Calculated properties

compound	symmetry	case	functional	remark	result
P63/mmc Co(0001) on F-43m AlSb(110)	-	-	r²SCAN+rVV10 with HSE06 band edges	this method failed a lab check: a barrier's change between two metals on one substrate	electron barrier 0.93 eV; hole barrier 0.63 eV
CH4N2Te	No. 14	-	SCAN0	-	calculated band gap 5.0 eV
SnRu2La2	No. 15	-	r2SCAN meta-GGA	-	states at Fermi level with spin-orbit coupling 0.34 per eV per atom
ordered PbGe0.25Sn0.75	No. 38	-	r2SCAN meta-GGA	without LO-TO splitting	highest zone-center phonon 189 cm-1
IrPbRbH6	No. 156	on the lattice of CsPbIrH6	GGA-PBEsol	-	lowest optical phonon at the zone centre (negative if imaginary) 58.15 cm⁻¹; mean electronic relative permittivity 5.007; long-wavelength refractive index (mean over directions) 2.238; birefringence (extraordinary less ordinary index) -0.587
Pt6CrTa	No. 123	-	r²SCAN + SOC	-	orbital moments (spins along c, Cr) 0.074 μB
ordered Mg0.8Zn0.2	No. 87	-	r2SCAN meta-GGA	-	field gradient Vzz (Mg) 0.20 ×10²¹ V/m²; field gradient's asymmetry (Mg) 0.77; quadrupole coupling size (Mg) 0.946 MHz; highest NQR line (Mg) 0.260 MHz; field gradient Vzz (Zn) 0.11 ×10²¹ V/m²; field gradient's asymmetry (Zn) 0.00
InZn2La	No. 63	-	r2SCAN meta-GGA	metallic, and in good metals electrons carry most of the heat	bulk over shear modulus 1.57; longitudinal sound speed 4.10 km/s; transverse sound speed 2.41 km/s; mean sound speed 2.67 km/s; Debye temperature 283 K; minimum lattice thermal conductivity 0.63 W/(m K)
ZnSnO2	No. 99	-	LAK	-	calculated band gap 0.0 eV
MgCd3Te4	P3m1	-	r2SCAN meta-GGA	-	lowest optical phonon at the zone centre (negative if imaginary) 24.39 cm⁻¹; mean lattice thermal conductivity at 300 K 5.001 W/(m K); lattice thermal conductivity across the c axis at 300 K 5.335 W/(m K); mean lattice thermal conductivity at 300 K with a single isotope of each element 5.096 W/(m K)
Y2Si3O3N4	P21	-	PBEsol ΔSCF, scaled to measurement	-	estimated energy of Ce³⁺'s lowest 4f-5d absorption 2.98 eV
Ag2BiSbS4	Imma	-	r2SCAN meta-GGA	-	distance to the next valence band 0.00 eV
RuOF	P21/c	-	r2SCAN meta-GGA	-	field gradient Vzz (Ru) -9.88 ×10²¹ V/m²; field gradient's asymmetry (Ru) 0.29; quadrupole coupling size (Ru) 110 MHz; highest NQR line (Ru) 32.4 MHz; field gradient Vzz (O) -6.78 ×10²¹ V/m²; field gradient's asymmetry (O) 0.36
Au4Si	C2221	-	r2SCAN meta-GGA	-	field gradient Vzz (Si) -1.32 ×10²¹ V/m²; field gradient's asymmetry (Si) 0.56
BiRh2Mg	No. 123	-	r2SCAN meta-GGA	-	calculated band gap 0.0 eV
Au2Co7	No. 162	-	SevenNet-l3i5 (machine-learned potential)	without LO-TO splitting	highest zone-center phonon 259 cm-1